- NaPb2SbTe4 in C2/m, #12: r2SCAN, of the electrons alone birefringence 1.084, refr. index 4.690
- InF3 (indium fluoride) in Pm-3m, #221: r2SCAN ε_s 5.4
- As2GaIn3Sb2 in R3m, #160: PET-OMat-S (machine-learned potential) frequency of the lowest Γ-point optical mode (negative values denote imaginary frequencies) 29.95 cm-1
- La9Rh2Te8 in R-3m: r2SCAN net magnetic moment μ 0.00 μB per atom
- CTiW in R3m, #160: r2SCAN cell volume per atom 12.6 Å³/atom
- D022 tantalum trialuminide: vdW-DF cell volume per atom 16.4 Å³/atom; vs lab value: volume 15.75 Å³/atom (293 K, diffraction)
- AgNO3·H2O in C2, #5: r2SCAN net magnetic moment μ 0.00 μB per atom
- Nb3O6Sr in P63/mcm, #193: r2SCAN ρ 5.43 g/cm³, decomposition energy ΔE_d (compound minus competing phases) 12 meV atom⁻¹, energy of cohesion 6.68 eV/atom, DOS(E_F) 0.18 per eV per atom
- MgRh in Pm-3m, #221, lattice parameters set to RhAl values: r2SCAN direction-averaged Drude plasma frequency 7.858 eV, orientationally averaged ρλ figure of merit 7.169 10⁻¹⁶ Ω m²
- BNaO4Si in I-4, #82, spin polarization neglected: r2SCAN shear modulus 61 GPa, Young's modulus E 154 GPa
- epsilon-hafnium dihydride: r2SCAN ρ 11.62 g/cm³, decomposition energy ΔE_d (compound minus competing phases) -49 meV atom⁻¹, DOS(E_F) 0.15 per eV per atom; vs lab value: density 11.37 g/cm³ (tetragonal, 298 K)
- ZrIBr in R-3m: PBE cell volume per atom 32.2 Å³/atom
- SrSi3N4 in P31c: r2SCAN enthalpy of formation -1.14 eV/atom
- HgMgS2 in P-4m2, #115, biaxial ε_∥ = -2%, (001) plane: PET-OMat-S (machine-learned potential) cell volume per atom 24.6 Å³/atom
- K2O6SbTa in Fm-3m, #225: PBE calculated E_g (direct) 2.35 eV
- Al2BP3O12 in P1: r2SCAN ε_s 4.3
- BaPb3Se4 in Pm-3m: LDA harmonic average of the effective mass of holes over crystal directions 0.121 m_0, shear modulus (VRH average) 26.38 GPa, VRH Young's modulus 67.99 GPa, max. Γ phonon freq. (computed cell) 179.6 cm-1, ΔE_mix vs. Fm-3m BaSe and Fm-3m PbSe 28.91 meV atom⁻¹, Poisson's ratio from the Hill-averaged bulk and shear moduli 0.289
- ZnTe (zinc telluride) in F-43m, #216, uniaxial strain ∥ [111]: +2%: PBEsol lattice constant a 6.091 Å, ρ 5.675 g/cm³, nearest-neighbor distance averaged over all atoms 2.633 Å, minimum first-shell distance around Te 2.633 Å, longest Te bond length in the first coordination shell 2.652 Å, avg. transverse strain ε_T -0.361 %; vs lab value: unstrained ZnTe (F-43m): a = 6.102 Å (300 K); unstrained ZnTe (cubic, F-43m): density 5.51 g/cm³ (298 K)
- Cr3Ga in Pm-3n, #223: PBEsol cell volume per atom 11.7 Å³/atom; vs lab value: volume 12.58 Å³/atom (diffraction)
- PbBrCl (lead bromochloride) in P-62m, #189: r2SCAN+rVV10 enthalpy of formation -1.26 eV/atom
- PbAl2O4 (lead aluminate) in Ama2, #40: HSE06 calculated E_g (direct) 5.03 eV
- BaGaRuO5 in C2/c: r2SCAN ρ 5.87 g/cm³, energy of cohesion 5.13 eV/atom
- Tm3Pd4Ge4 in Immm: r2SCAN (remark: 4f moments left out) net magnetic moment μ 0.00 μB per atom
- Sn2Sr in P63/mmc, #194: PBEsol with the coupling to phonons linear specific heat coefficient 3.21 mJ/(mol K²)
- GaI3 (gallium triiodide) in P21/c, #14: r2SCAN+D4 ρ 4.48 g/cm³, decomposition energy ΔE_d (compound minus competing phases) -132 meV atom⁻¹; vs lab value: density 4.5 g/cm³ (monoclinic, 298 K)
- GaGeSe in P63mc: HSE06 with spin-orbit coupling E_g,dir − E_g (HSE06+SOC) 0.00 eV, HSE06 band gap reduction due to spin-orbit coupling 0.10 eV
- Al2Ti3W3 in R32, #155: PBEsol (remark: without LO-TO splitting) highest Γ-point phonon frequency 338 cm-1
- ClNbSe in C2/m, #12: r2SCAN+D4 cell volume per atom 21.9 Å³/atom
- Al2SiSr in Cmcm, #63: r2SCAN+rVV10 net magnetic moment μ 0.00 μB per atom
- CuGeMg in Pnma, #62: r2SCAN ρ 5.55 g/cm³, decomposition energy ΔE_d (compound minus competing phases) 33 meV atom⁻¹, energy of cohesion 3.33 eV/atom, DOS(E_F) 0.31 per eV per atom
- BiNbTe2 in P-3m1, #164: PET-OMAD-S (machine-learned potential) cell volume per atom 26.5 Å³/atom
- 2H-aluminum nitride: PBE+D3(BJ) calculated lowest direct band-gap energy E_dir 4.183 eV; vs lab value: band gap 6.2 eV (wurtzite, 298 K)